Simulation summary

Crystal  Space group  experimental value  Method  Result
Y2Zn3Ga  Pmm2, No. 25  -  r2SCAN meta-GGA  elastic constant (C44) 66.6 GPa; elastic constant (C55) 56.9 GPa; elastic constant (C66) 57.7 GPa
CaZn2F6  C2/m, No. 12  -  r2SCAN meta-GGA  elastic constant (C44) 33.4 GPa; elastic constant (C55) 36.2 GPa; elastic constant (C66) 12.8 GPa; elastic constant (C15) 5.9 GPa; elastic constant (C25) 5.6 GPa; elastic constant (C35) -13.9 GPa
Ca2Rh2In  Immm  -  r2SCAN meta-GGA  elastic constant (C11) 141 GPa; elastic constant (C12) 87.1 GPa; elastic constant (C13) 50.6 GPa; elastic constant (C22) 157 GPa; elastic constant (C23) 33.3 GPa; elastic constant (C33) 99.3 GPa
SrPTe3  P21/c  -  r2SCAN+rVV10  elastic constant (C11) 45.0 GPa; elastic constant (C12) 22.0 GPa; elastic constant (C13) 21.2 GPa; elastic constant (C22) 43.1 GPa; elastic constant (C23) 23.3 GPa; elastic constant (C33) 44.8 GPa
HfZr2NiCu2Al3  Amm2, No. 38  -  r2SCAN meta-GGA  elastic constant (C44) 73.7 GPa; elastic constant (C55) 115 GPa; elastic constant (C66) 117 GPa
FeIr2  P-3m1, No. 164  -  r2SCAN meta-GGA  elastic constant (C11) 521 GPa; elastic constant (C12) 167 GPa; elastic constant (C13) 165 GPa; elastic constant (C33) 524 GPa; elastic constant (C44) 106 GPa; elastic constant (C14) -34.8 GPa
MgFeP2O7  P-1  -  r2SCAN+U  elastic constant (C24) -25.4 GPa; elastic constant (C25) 6.7 GPa; elastic constant (C26) -3.5 GPa; elastic constant (C34) -37.0 GPa; elastic constant (C35) 15.1 GPa; elastic constant (C36) -12.2 GPa
SrLa2Ta2N6  I4/mmm, No. 139  -  r2SCAN meta-GGA  elastic constant (C11) 261 GPa; elastic constant (C12) 136 GPa; elastic constant (C13) 69.2 GPa; elastic constant (C33) 217 GPa; elastic constant (C44) 61.4 GPa; elastic constant (C66) 136 GPa
SrMgAg5  I-4m2, No. 119  -  r2SCAN meta-GGA  elastic constant (C11) 94.5 GPa; elastic constant (C12) 63.4 GPa; elastic constant (C13) 40.3 GPa; elastic constant (C33) 116 GPa; elastic constant (C44) 19.2 GPa; elastic constant (C66) 25.3 GPa
BaAg3Au2  P6/mmm  -  r2SCAN meta-GGA  elastic constant (C11) 92.2 GPa; elastic constant (C12) 56.6 GPa; elastic constant (C13) 63.5 GPa; elastic constant (C33) 119 GPa; elastic constant (C44) 20.5 GPa
ordered W0.875Mo0.125  Im-3m, No. 229  -  r2SCAN meta-GGA  elastic constant (C11) 541 GPa; elastic constant (C12) 200 GPa; elastic constant (C44) 144 GPa
zinc-blende aluminum nitride  -  -  r2SCAN meta-GGA  elastic constant (C11) 308 GPa; elastic constant (C12) 162 GPa; elastic constant (C44) 196 GPa
Hf2TiNi2Pd2As4  Pm, No. 6  -  r2SCAN meta-GGA  elastic constant (C11) 191 GPa; elastic constant (C12) 105 GPa; elastic constant (C13) 99.3 GPa; elastic constant (C22) 216 GPa; elastic constant (C23) 116 GPa; elastic constant (C33) 252 GPa
LiMnO(PO4)  P-1, No. 2  -  r2SCAN+U  elastic constant (C44) 103 GPa; elastic constant (C55) 76.7 GPa; elastic constant (C66) 25.1 GPa; elastic constant (C14) 12.1 GPa; elastic constant (C15) 0.8 GPa; elastic constant (C16) -24.1 GPa
Rh2InSn2  Pmmn, No. 59  -  r2SCAN meta-GGA  elastic constant (C44) 44.0 GPa; elastic constant (C55) 50.4 GPa; elastic constant (C66) 34.1 GPa
PbC12N4H10Br2  P-1  -  r2SCAN+rVV10  elastic constant (C24) -21.7 GPa; elastic constant (C25) 8.6 GPa; elastic constant (C26) -2.5 GPa; elastic constant (C34) -9.9 GPa; elastic constant (C35) 3.7 GPa; elastic constant (C36) -4.6 GPa
Zn2MnTe3  Cc, No. 9  -  r2SCAN+rVV10 and PBEsol+U  elastic constant (C46) -6.4 GPa
ZrNiIr  P63/mmc, No. 194  -  r2SCAN meta-GGA  elastic constant (C11) 323 GPa; elastic constant (C12) 217 GPa; elastic constant (C13) 125 GPa; elastic constant (C33) 414 GPa; elastic constant (C44) 64.7 GPa
Ag6CrF12  R-3, No. 148  -  r2SCAN meta-GGA  elastic constant (C15) -1.3 GPa
Cu2AgSn4  R-3m  -  r2SCAN meta-GGA  elastic constant (C11) 108 GPa; elastic constant (C12) 63.6 GPa; elastic constant (C13) 53.5 GPa; elastic constant (C33) 113 GPa; elastic constant (C44) 29.5 GPa; elastic constant (C14) -7.5 GPa
ScPdPtAg  Pmmm, No. 47  -  r2SCAN meta-GGA  elastic constant (C44) 81.2 GPa; elastic constant (C55) 60.9 GPa; elastic constant (C66) 94.1 GPa
hexagonal Laves phase CaMg2  -  C11 = 56.25 GPa (hexagonal, single crystal, 298 K, adiabatic), C12 = 17.6 GPa, C13 = 15 GPa (single crystal, single-crystal measurement), C33 = 61.63 GPa (hexagonal, single crystal, 298 K, adiabatic), C44 = 19.2 GPa  r2SCAN meta-GGA  elastic constant (C11) 65.3 GPa; elastic constant (C12) 17.7 GPa; elastic constant (C13) 12.8 GPa; elastic constant (C33) 70.0 GPa; elastic constant (C44) 19.2 GPa
In6Se7  P21/m, No. 11  -  r2SCAN+rVV10  elastic constant (C44) 26.9 GPa; elastic constant (C55) 16.0 GPa; elastic constant (C66) 25.3 GPa; elastic constant (C15) 1.2 GPa; elastic constant (C25) 1.6 GPa; elastic constant (C35) 0.2 GPa
CrSbF10  P21/c, No. 14  -  r2SCAN+U+rVV10  elastic constant (C11) 28.1 GPa; elastic constant (C12) 6.7 GPa; elastic constant (C13) 12.4 GPa; elastic constant (C22) 31.4 GPa; elastic constant (C23) 14.1 GPa; elastic constant (C33) 32.2 GPa
Ba4TiIr3O12  R-3m, No. 166  -  r2SCAN meta-GGA  elastic constant (C11) 220 GPa; elastic constant (C12) 97.8 GPa; elastic constant (C13) 90.7 GPa; elastic constant (C33) 277 GPa; elastic constant (C44) 38.6 GPa; elastic constant (C14) 5.0 GPa
Ca3P2F  C2/c, No. 15  -  r2SCAN meta-GGA  elastic constant (C44) 22.1 GPa; elastic constant (C55) 34.2 GPa; elastic constant (C66) 24.1 GPa; elastic constant (C15) -9.2 GPa; elastic constant (C25) -0.5 GPa; elastic constant (C35) -0.6 GPa
Mg3MnCo8  R3m, No. 160  -  r2SCAN meta-GGA  elastic constant (C11) 222 GPa; elastic constant (C12) 87.7 GPa; elastic constant (C13) 90.2 GPa; elastic constant (C33) 232 GPa; elastic constant (C44) 56.2 GPa; elastic constant (C14) -14.4 GPa
Ni6AsTe2  I4mm, No. 107  -  r2SCAN meta-GGA  elastic constant (C11) 171 GPa; elastic constant (C12) 45.0 GPa; elastic constant (C13) 117 GPa; elastic constant (C33) 164 GPa; elastic constant (C44) 63.6 GPa; elastic constant (C66) 21.8 GPa
SrAg2RhF8  P2/m, No. 10  -  r2SCAN meta-GGA  elastic constant (C44) 16.2 GPa; elastic constant (C55) 17.9 GPa; elastic constant (C66) 23.3 GPa; elastic constant (C15) -7.1 GPa; elastic constant (C25) -2.6 GPa; elastic constant (C35) -5.7 GPa
C12H12F3NO3S  P1, No. 1  -  r2SCAN+rVV10  elastic constant (C11) 18.5 GPa; elastic constant (C12) 8.0 GPa; elastic constant (C13) 9.8 GPa; elastic constant (C22) 26.0 GPa; elastic constant (C23) 8.6 GPa; elastic constant (C33) 22.5 GPa
Sr2InGaO5  Cmc21, No. 36  -  r2SCAN meta-GGA  elastic constant (C44) 58.1 GPa; elastic constant (C55) 54.3 GPa; elastic constant (C66) 68.8 GPa
alpha-Mg4B2S6O25  -  -  r2SCAN meta-GGA  elastic constant (C11) 128 GPa; elastic constant (C12) 10.1 GPa; elastic constant (C13) 41.2 GPa; elastic constant (C33) 123 GPa; elastic constant (C44) 44.7 GPa; elastic constant (C14) 0.9 GPa